| Formula | Symmetry | Case | Theory | Remark | Result | experiment |
|---|---|---|---|---|---|---|
| CMgNb₂ | P6₃/mmc | - | DFT (r2SCAN) | - | average volume per atom 16.0 Å^3/atom | - |
| CaF₅Ti | C2/c | neutral vacant fluorine site (Va_F), Wyckoff position 8f (0.23, 0.02, 0.62), in the F-rich limit | r2SCAN+U | - | total moment difference (final − initial) 1 μB | - |
| CoSiTa₄ | P4/mcc | - | DFT (r2SCAN) | - | DOS(E_F) 0.71 per eV per atom | - |
| AgRhY | P6₃/mmc | - | DFT (r2SCAN) | - | average interband dielectric loss factor ε″ over the 800–2500 nm band 24 | - |
| Y4BSe2S | I-4m2 | - | DFT (r2SCAN) | - | absorption cross section per particle volume (C_abs/V) for a small sphere immersed in water, 400 to 700 nm 20 μm²/μm³; absorption cross section per particle volume (C_abs/V) for a small sphere immersed in water, 700 to 1350 nm 11 μm²/μm³ | - |
| Ag₆BrCl₅ | P3m1 | - | r2SCAN+rVV10 | - | hull distance 81 meV/atom; atomization energy per atom 2.81 eV atom⁻¹; volumetric mass density 5.05 g/cm³ | - |
| ungemachite (K₃Na₈Fe(NO₃)₂(SO₄)₆·6H₂O) | - | - | r2SCAN+U+rVV10 | - | density-of-states mass of conduction electrons 12 m_0; effective density of states in the conduction band at 300 K 1.1e+21 per cm³; ΔE to next CB (same spin) 0.09 eV; absolute energy difference between the majority- and minority-spin conduction band edges 1.65 eV; valence-band density-of-states effective mass 14 m_0; effective valence band density of states (300 K) 1.4e+21 per cm³ | - |
| zirconium monogermanide | Cmcm | - | hybrid DFT (HSE06) | - | lowest optical phonon frequency at Γ (imaginary shown as negative) 104.4 cm⁻¹ | - |
| AlO₆SbV | P4₂nm | - | r2SCAN+U | - | frequency of the highest phonon mode 821 cm⁻¹; mean vibrational frequency 440 cm⁻¹; Debye temperature from the mean phonon frequency 844 K; largest phonon band gap 0 cm⁻¹; vibrational energy at 0 K 81.8 meV/atom; c_v at 298 K 0.522 J/(g K) | - |
| rhombohedral dichromium trisulfide | - | - | DFT (r2SCAN) | - | average volume per atom 17.2 Å^3/atom | - |
| Ba2Mn(HPO4)2(H2PO4)2 | P21/c | - | r2SCAN+U | - | average volume per atom 11.3 Å^3/atom | volume = 11.32 Å³/atom (173 K, diffraction) |
| CoCsHoSe₃ | Cmcm | - | r2SCAN+rVV10 | 4f levels left out | hull distance 0.0 meV/atom; volumetric mass density 5.69 g/cm³; total magnetic moment without the 4f contribution 0.00 μB per formula unit | - |
| (201)-oriented Ga₂SeTe₂ surface | Cc | terminated by Se over Ga (out of GaTe) and Te and, on the other side, terminated by Te (out of GaTe) over Ga, Te, GaTe and Ga | r2SCAN+rVV10 | - | mean surface energy γ 0.44 J m⁻²; average tensile surface stress (τ_11 + τ_22)/2 -0.1 N/m | - |
| BaO₆PuTm | P3̄1c | - | DFT (r2SCAN) | - | ab-plane effective electron mass 18 m_0; m_e*[001] 26 m_0 | - |
| Mg4ZrN4 | P-1 | at 300 K | DFT (r2SCAN) | - | lattice contribution to the thermal conductivity along a within one grain of size 100 nm 4.4 W/mK; lattice thermal conductivity κ_L of an individual 100 nm crystallite along the b axis 4.6 W/mK; intragrain lattice thermal conductivity along c for a grain size of 100 nm 3.9 W/mK | - |
| La6PtS5 | C2/m | - | r2SCAN+rVV10 | - | DOS at E_F with SOC 0.46 per eV per atom; cohesive energy E_c including the spin-orbit interaction 6.05 eV atom⁻¹ | - |
| alpha-quartz SiO2 | P3221 | Al on Si's site next to Ga on Si's site | hybrid DFT (HSE06) | the host may rearrange around Al_Si–Ga_Si(+1) | total magnetization for charge state q = +1 1 μB | - |
| O₇PSc₃ | R3m | mobile holes (h⁺) | HSE06 with spin–orbit coupling | - | Seebeck coefficient α for a doping density of 1e+18/cm³ at 300 K 740 μV K⁻¹; Seebeck coefficient α for a doping density of 1e+19/cm³ at 300 K 542 μV K⁻¹; Seebeck coefficient α for a doping density of 1e+20/cm³ at 300 K 344 μV K⁻¹; Seebeck coefficient α for a doping density of 1e+21/cm³ at 300 K 153 μV K⁻¹ | - |
| IrO₂(110)/single-layer ZrNCl junction | - | - | r2SCAN+rVV10 | - | work of separation without relaxation 0.348 J m⁻²; interfacial separation d_int 2.31 Å; work function Φ of the contact 5.99 eV; vacuum level change (sheet-covered minus bare surface) -0.225 eV | - |
| Mg₂Pb₂Se₅Sn | I4mm | - | N12 | - | calculated bandgap energy 0.57 eV | - |
| scandium orthoniobate | Pnc2 | substitutional fluorine impurity at the oxygen site (F_O), 4c (0.19, 0.21, 0.29) | r2SCAN with HSE06 band edges | further charges may be stable | PL FWHM (300 K, hole capture, initial charge 0) 0.66 eV | - |
| Pnnm CuSe2(010) on R-3c InF3(01-12) | - | - | r2SCAN+rVV10 with HSE06 band edges | this method failed a lab check: a barrier's change between two metals on one substrate | n-type Schottky barrier height 1.23 eV; p-type Schottky barrier height 5.21 eV | - |
| Cd₂MgTe₄Zn | I4̄ | substitutional manganese impurity at the magnesium site (Mn_Mg), in the growth limit that most favours this defect | r2SCAN+rVV10 with HSE06 band edges | - | defect formation energy ΔH_D,q (q = -1, E_F = E_V) 2.72 eV | - |
| Al₂SSi | I4̄2d | calculated at 300 K | DFT (r2SCAN) | - | frequency at 50% cumulative lattice thermal conductivity 82 cm⁻¹; frequency at 90% cumulative lattice thermal conductivity 173 cm⁻¹ | - |